Simulation summary

| Crystal | Space group | Theory | Remark | Result | experiment |
|---|---|---|---|---|---|
| strontium dioxide (SrO₂) | I4/mmm | r2SCAN, harmonic | - | r²SCAN-calculated S_vib at 298 K 86.4 J/(mol K); r2SCAN maximum zone-center phonon frequency without the nonanalytic correction 928 cm⁻¹; largest-magnitude imaginary frequency in the r2SCAN phonon spectrum (shown as negative, 0 if none) 0 cm⁻¹; minimum optical phonon frequency at q = 0 (r2SCAN, imaginary given as negative) 114 cm⁻¹; average phonon frequency (r2SCAN) 261 cm⁻¹; ZPVE (r²SCAN) 48.6 meV per atom | standard entropy = 54 J/(mol K), highest zone-centre phonon = 865 cm⁻¹ (powder, Raman) |
| FePb₂ | P4₂/mnm | PBEsol+DMFT | not the ground state | linear specific heat coefficient γ 15.372 mJ/(mol K²) | - |
| VWS2Te2 | P3m1 | PBEsol+DMFT | - | linear specific heat coefficient γ 25.440 mJ/(mol K²) | - |
| Ni2IrSb | P4/mmm | r2SCAN meta-GGA | - | energy above the ground-state hull 112 meV per atom; cohesive energy 4.80 eV per atom; D(EF) 0.49 per eV per atom; band-structure Sommerfeld coefficient γ_band 4.60 mJ/(mol K²); D_calc 13.13 g/cm³; formation energy E_f calculated with spin–orbit coupling (SOC) -0.047 eV per atom | - |
| CaLaPd₅Sb₂ | P4/mmm | r2SCAN meta-GGA | - | energy above the ground-state hull 102 meV per atom; cohesive energy 4.28 eV per atom; D(EF) 0.22 per eV per atom; band-structure Sommerfeld coefficient γ_band 4.68 mJ/(mol K²); D_calc 8.51 g/cm³; formation energy E_f calculated with spin–orbit coupling (SOC) -0.757 eV per atom | - |
| TiNb₃O₆ | R-3 | r2SCAN+U | - | heat capacity at constant volume (50 K) 15 J/(mol K); heat capacity at constant volume (100 K) 63 J/(mol K); heat capacity at constant volume (200 K) 147 J/(mol K); heat capacity at constant volume (298 K) 190 J/(mol K); heat capacity at constant volume (600 K) 231 J/(mol K); heat capacity at constant volume (1000 K) 243 J/(mol K) | - |
| V₂FeCoP₂ | Pmc2₁ | r2SCAN meta-GGA | - | energy above the ground-state hull 2 meV per atom; cohesive energy 5.02 eV per atom; D(EF) 0.29 per eV per atom; band-structure Sommerfeld coefficient γ_band 4.08 mJ/(mol K²); D_calc 6.83 g/cm³ | - |
| Ba3V4O13 | C2/c | r2SCAN meta-GGA | - | 50 K vibrational entropy 64 J/(mol K); 100 K vibrational entropy 172 J/(mol K); 200 K vibrational entropy 354 J/(mol K); 298 K vibrational entropy 492 J/(mol K); 600 K vibrational entropy 784 J/(mol K); 1000 K vibrational entropy 1024 J/(mol K) | - |
| BaPdInSn₂ | I4mm | r2SCAN meta-GGA | - | energy above the ground-state hull 9 meV per atom; cohesive energy 3.68 eV per atom; D(EF) 0.32 per eV per atom; band-structure Sommerfeld coefficient γ_band 3.80 mJ/(mol K²); D_calc 7.26 g/cm³; formation energy E_f calculated with spin–orbit coupling (SOC) -0.664 eV per atom | - |
| Ba₂ScAlSe₅ | Cmc2₁ | r2SCAN+rVV10 | - | 50 K vibrational entropy 47.7 J/(mol K); 100 K vibrational entropy 132.3 J/(mol K); 200 K vibrational entropy 258.3 J/(mol K); 298 K vibrational entropy 340.2 J/(mol K); 600 K vibrational entropy 493.2 J/(mol K); 1000 K vibrational entropy 606.6 J/(mol K) | - |
| HfZr₂C₂ | C2/c | r2SCAN, quasi-harmonic to first order, at constant pressure, with the electrons' part, if any | - | Cp(300 K) from r2SCAN 103.0 J/(mol K) | - |
| Ca2Ni4SnGe3 | P-4m2 | r2SCAN meta-GGA | - | energy above the ground-state hull 36 meV per atom; cohesive energy 4.25 eV per atom; D(EF) 0.51 per eV per atom; band-structure Sommerfeld coefficient γ_band 11.9 mJ/(mol K²); D_calc 6.39 g/cm³; formation energy E_f calculated with spin–orbit coupling (SOC) -0.486 eV per atom | - |
| ScMnC | C2/m | r2SCAN meta-GGA | - | energy above the ground-state hull 137 meV per atom; cohesive energy 5.24 eV per atom; D(EF) 0.44 per eV per atom; band-structure Sommerfeld coefficient γ_band 3.09 mJ/(mol K²); D_calc 5.19 g/cm³ | - |
| lanthanum copper oxysulfide (LaCuOS) | P4/nmm | r2SCAN meta-GGA | - | 50 K vibrational entropy 16.0 J/(mol K); 100 K vibrational entropy 45.2 J/(mol K); 200 K vibrational entropy 92.8 J/(mol K); 298 K vibrational entropy 127.2 J/(mol K); 600 K vibrational entropy 192.8 J/(mol K); 1000 K vibrational entropy 242.8 J/(mol K) | - |
| Mg3SeO6 | R-3 | r2SCAN meta-GGA | - | heat capacity at constant volume (50 K) 9 J/(mol K); heat capacity at constant volume (100 K) 47 J/(mol K); heat capacity at constant volume (200 K) 128 J/(mol K); heat capacity at constant volume (298 K) 176 J/(mol K); heat capacity at constant volume (600 K) 226 J/(mol K); heat capacity at constant volume (1000 K) 241 J/(mol K) | - |
| Sr₂(O₂)F₂ | C2/m | a learned potential, harmonic, on a structure that the potential relaxed and DFT didn't | - | ω_upper/ω_lower of the lowest phonon gap (MLIP, 1 if none) 2.03; ZPE (MLIP) 48.2 meV per atom; vibrational contribution to the entropy at T = 298 K (ML potential) 150.6 J/(mol K) | - |
| TaV₂Sn | P4/mmm | r2SCAN meta-GGA | - | energy above the ground-state hull 35 meV per atom; cohesive energy 5.25 eV per atom; D(EF) 0.75 per eV per atom; band-structure Sommerfeld coefficient γ_band 7.08 mJ/(mol K²); D_calc 10.15 g/cm³; formation energy E_f calculated with spin–orbit coupling (SOC) -0.110 eV per atom | - |
| Sc₈As₃Te₄Se | R-3m | r2SCAN meta-GGA | - | energy above the ground-state hull 36 meV per atom; cohesive energy 4.80 eV per atom; D(EF) 0.45 per eV per atom; band-structure Sommerfeld coefficient γ_band 17.0 mJ/(mol K²); D_calc 5.31 g/cm³; formation energy E_f calculated with spin–orbit coupling (SOC) -1.522 eV per atom | - |
| cadmium tetraphosphide (CdP₄) | P2₁/c | r2SCAN meta-GGA | - | heat capacity at constant volume (50 K) 28.5 J/(mol K); heat capacity at constant volume (100 K) 56.5 J/(mol K); heat capacity at constant volume (200 K) 92.0 J/(mol K); heat capacity at constant volume (298 K) 107.0 J/(mol K); heat capacity at constant volume (600 K) 120.0 J/(mol K); heat capacity at constant volume (1000 K) 123.0 J/(mol K) | - |
| ordered Hf₀.₂₅Zr₀.₅Ti₀.₂₅O₂ | Cmm2 | PET-OMAD-S (machine-learned potential) | - | min. optical phonon freq. at Γ (imag. as negative) 61.73 cm⁻¹; average linear thermal expansion coefficient at 300 K 4.426 10⁻⁶/K; Grüneisen parameter at 300 K 1.011; heat capacity at 300 K under constant pressure 58.59 J/(mol K); standard entropy at 298.15 K 58.80 J/(mol K) | - |
| B1 scandium monoselenide (ScSe) | - | r2SCAN, harmonic, at constant volume | - | Cv (r2SCAN, harmonic, T = 298 K) 47.4 J/(mol K) | - |
| MgZrO3 | R3c | first-order quasi-harmonic phonons in HSE06 (with r2SCAN's k-mesh correction) | - | average linear thermal expansion coefficient at 300 K (HSE06) 8.0 10⁻⁶/K; mean linear thermal expansion coefficient from 300 to 1000 K calculated with HSE06 9.6 10⁻⁶/K; average Grüneisen parameter at 300 K (HSE06) 1.40; (∂P/∂T)_V at 300 K (HSE06) 3.84 MPa/K; HSE06-calculated bulk modulus in the Reuss approximation at T = 300 K 158.6 GPa; specific heat at constant pressure at 300 K calculated with HSE06 96.0 J/(mol K) | - |
| RbMn₂Cl₅ | Cmcm | r2SCAN+U+rVV10 | - | heat capacity at constant volume (50 K) 73.6 J/(mol K); heat capacity at constant volume (100 K) 139.2 J/(mol K); heat capacity at constant volume (200 K) 180.0 J/(mol K); heat capacity at constant volume (298 K) 190.4 J/(mol K); heat capacity at constant volume (600 K) 196.8 J/(mol K); heat capacity at constant volume (1000 K) 198.4 J/(mol K) | - |
| TaTiN₂ | Pmc2₁ | PBEsol+DMFT | - | linear specific heat coefficient γ 4.620 mJ/(mol K²) | - |